Within DFT-PBEsol, CsGeTeS2 (P1) is found to have a K0 of 14 GPa.

Within DFT-PBEsol, Ag2Al2Se3Te (C2) (-1% (001) biaxial strain) (remark: doubtful) is found to have an ε∞ (isotropic average) of 7.881 and an isotropically averaged refractive index n(λ → ∞) of 2.807.

MnFe3P2 (Pmc21) was studied in DFT (r2SCAN), where its atomic volume equals 11.3 Å³ per atom.

Fr6SnCl8 (R-3) was studied in r2SCAN+rVV10, where its atomic volume equals 39.5 Å³ per atom.

RbCaMnCl5 (C2/c) was studied in r2SCAN+U+rVV10, where its electron m* (∥ b) equals 0.83 mₑ, its effective mass of electrons at an angle of 18° to the normal of the (100) plane equals 0.84 mₑ and its electron effective mass at 18° from the c axis equals 0.94 mₑ.

Within r2SCAN+D4, AuGeTe (Pbcn) is found to have a sliding energy barrier of 9.69 meV Å⁻² and an interlayer sliding barrier (at the harder gap if there are two) of 9.69 meV Å⁻².

Cs2PaSI5 (I4mm) was studied in r2SCAN+rVV10, where its energy above the convex hull equals 12 meV per atom, its cohesion energy equals 3.58 eV atom⁻¹, its D_calc equals 4.94 g/cm^3 and its ΔEf with SOC equals -1.500 eV atom⁻¹.

The (10-11) face of 1:2 ordered perovskite Ba3NiNb2O9 (a half-occupied layer of NiO2 termination above BaO) was studied in r2SCAN+U, where its average surface energy of the two slab faces equals 1.18 J/m², its energy of occupied surface states above the valence band maximum equals 0.16 eV, its unoccupied surface-state depth (Ec − Ess) equals 0.80 eV and its isotropic part of the mean tensile surface stress equals -0.5 N/m.

A random mixed crystal of W(S0.936O0.064)2 (R3m) was studied in hybrid DFT (HSE06), where its energy of the lowest conduction band near the k-point (0.33, 0.33, 0) above the valence-band top equals 1.66 eV.

Within DFT (r2SCAN), V4W3Al (Pmmm) is found to have an unscreened plasma frequency of 3.58 eV, a square root of the mean-square Fermi velocity of 3.38 ×10⁵ m/s, a product of resistivity and mean free path of 14.1 ×10⁻¹⁶ Ω m², a lowest plasma frequency ωp of 2.76 eV, a plasma frequency along the direction where it is highest of 4.48 eV and a resistivity scaling figure of merit ρλ for the best axis of 9.44 ×10⁻¹⁶ Ω m².

MgS (F-43m) was studied in PET-OMAD-S (machine-learned potential), where its atomic volume equals 22.5 Å³ per atom. Experimentally, MgS (Fm-3m) has a volume of 17.61 Å³/atom (diffraction).

InGaSe3 (Cmc2_1) was studied in r2SCAN and r2SCAN+rVV10, where its static dielectric constant κ equals 12.2.